First-principles data

formula, symmetry, system, theory, remark, result, experiment
tetragonal Cs3CdCl5, "I4/mcm, no. 140", -, r2SCAN+rVV10 and r2SCAN, -, Fröhlich α (electrons) 5.02; polaronic binding energy of a conduction electron 89 meV; electron polaron mass 2.2 m0; average LO phonon energy 16 meV, -
orthorhombic Ca2Au3Sn, "Pmm2, no. 25", -, r²SCAN, -, elastic stiffness C44 13.9 GPa; elastic stiffness C55 24.9 GPa; elastic stiffness C66 23.0 GPa, -
Mn3As, Cmcm, -, r²SCAN, -, atomic volume 14.9 A^3/atom, -
hexagonal TmMn6Ga2Sn4, "P6/mmm, no. 191", -, r²SCAN, -, elastic stiffness C11 128 GPa; elastic stiffness C12 21.5 GPa; elastic stiffness C13 36.8 GPa; elastic stiffness C33 183 GPa; elastic stiffness C44 54.1 GPa, -
tetragonal Zr6RuOs2, "I4/mcm, no. 140", (102) slab, r²SCAN, -, surface energy σ 2.03 J/m2, -
trigonal Ca2SF2, "P-3m1, no. 164", -, r2SCAN+D4, -, lowest optical phonon frequency at Γ (imaginary shown as negative) 159.7 cm^-1; direction-averaged optical dielectric constant 3.181; orientationally averaged refractive index in the long-wavelength limit 1.784; Δn (n_e − n_o) -0.081, -
ZnMoTeO6, P21212, -, r²SCAN, -, "1D RMS atomic displacement (O, 0 K) 6.2 pm; 1D RMS atomic displacement (O, 300 K) 10.7 pm; 1D RMS atomic displacement (Zn, 0 K) 4.4 pm; 1D RMS atomic displacement (Zn, 300 K) 9.3 pm; 1D RMS atomic displacement (Mo, 0 K) 3.7 pm; 1D RMS atomic displacement (Mo, 300 K) 8.6 pm", -
matlockite-type SrClF, P4/nmm, "interstitial Cl, in the growth that favours it most", r2SCAN with HSE06 band edges, further charges may be stable, formation energy for E_F in the middle of the band gap 2.81 eV, -
BaCa2MgSe4, Cmcm, -, r2SCAN+rVV10, -, bulk/shear modulus ratio 2.12; P-wave velocity V_P 4.26 km/s; transverse speed of sound 2.29 km/s; average speed of sound 2.56 km/s; Debye temperature (Θ_D) 251 K; minimum lattice contribution to the thermal conductivity 0.54 W/m-K, -
"MgAl2O4(100)/ZrOS(100), lattice match 2", -, -, r2SCAN+rVV10, -, shortest distance across the interface 1.94 angstrom; dipole potential step across the interface 1.07 eV, -
hexagonal K6Na3GaSb4, "P6_3/mmc, no. 194", V_{K}, r2SCAN+rVV10 with HSE06 band edges, further charges may be stable, unpaired electron count at charge 0 1; unpaired electron count at charge -1 0.00, -
orthorhombic KLi2As, "Pmmn, no. 59", "Zn_{Li}, substitution level 1/32", r²SCAN, -, substitution energy E_sub 1.55 eV, -
CsPtO6I, P312, -, DFT-LDA, -, atomic volume 17.0 A^3/atom, -
MgZrPd2Bi2, I-42d, -, r²SCAN, "metallic, and in good metals electrons carry most of the heat", bulk/shear modulus ratio 2.48; P-wave velocity V_P 3.98 km/s; transverse speed of sound 2.04 km/s; average speed of sound 2.29 km/s; Debye temperature (Θ_D) 241 K; minimum lattice contribution to the thermal conductivity 0.56 W/m-K, -
orthorhombic La3Ga2Ge3, "Cmcm, no. 63", -, r²SCAN, -, average Bader charge of La 1.38 e; average Bader charge of Ga -0.58 e; average Bader charge of Ge -0.99 e, -
monoclinic Ir2Ga, "C2/m, no. 12", -, r²SCAN, -, interband imaginary permittivity ε″ at 0.5 eV 77; interband imaginary permittivity ε″ at 0.75 eV 43; interband imaginary permittivity ε″ at 1 eV 36; interband imaginary permittivity ε″ at 1.25 eV 36; interband imaginary permittivity ε″ at 1.5 eV 32; interband imaginary permittivity ε″ at 2 eV 29, -
monoclinic Sr3Nb2CS4, "C2/c, no. 15", -, r2SCAN+rVV10, the magnetic order is undecided, largest atom-resolved magnetic moment 0.05 μ_B; spontaneous magnetization 0.00 T; abs((N_↑ − N_↓)/(N_↑ + N_↓)) at E_F 1 %, -
CsPdNpTe3, P21/m, -, r2SCAN+rVV10, -, occupied Np 5f band center relative to the Fermi level -1.01 eV; Te 5s PDOS per atom integrated over occupied states 1.7; occupied Te 5s band center relative to the Fermi level -10.86 eV; Te 5p PDOS per atom integrated over occupied states 4.4; occupied Te 5p band center relative to the Fermi level -2.35 eV, -
tetragonal Cu2CdGeTe4, "I-42m, no. 121", "Mg_{Cu}, growth conditions giving the lowest defect formation energy", r2SCAN+rVV10 with HSE06 band edges, -, energy of formation for net charge +1 with the electron chemical potential at the VBM 0.19 eV; energy of formation for net charge 0 with the electron chemical potential at the VBM 0.85 eV, -
hexagonal La3CuSiSe7, "P6_3, no. 173", V_{Cu}, HSE, further charges may be stable, (0/+) thermodynamic transition level above the valence band edge 0.08 eV; (0/+) thermodynamic transition level below the conduction band edge 2.19 eV; (-/0) thermodynamic transition level above the valence band edge 0.22 eV; (-/0) thermodynamic transition level below the conduction band edge 2.06 eV, -
Ni2GaSeS2, P1, -, r²SCAN, -, rms displacement of Ni along the a axis at 298 K 0.108 angstrom; u_rms(Ni) along b at 298 K 0.106 angstrom; rms displacement of Ni along c at 298 K 0.109 angstrom; rms displacement of Ga along the a axis at 298 K 0.097 angstrom; u_rms(Ga) along b at 298 K 0.099 angstrom; rms displacement of Ga along c at 298 K 0.102 angstrom, -
orthorhombic potassium aluminate, -, (001) in-plane biaxial strain of -0.8%, HLE16, doubtful, hole eff. mass (directional harmonic avg.) 4.448 m0, -
tetragonal In3PAs2, "I-4m2, no. 119", -, HSE, -, calculated energy band gap 0.67 eV, "In3PAs2 (alloy, F-43m): band gap = 0.7 eV (0 K, transmission edge and photoluminescence)"
tetragonal K4Nb3O10, "I4/mmm, no. 139", -, r²SCAN, the magnetic order is undecided, largest atom-resolved magnetic moment 0.22 μ_B; spontaneous magnetization 0.05 T; abs((N_↑ − N_↓)/(N_↑ + N_↓)) at E_F 86 %; magnetic energy difference ΔE = E_other − E_FM (lowest-energy other order) 0.0 meV per magnetic atom, -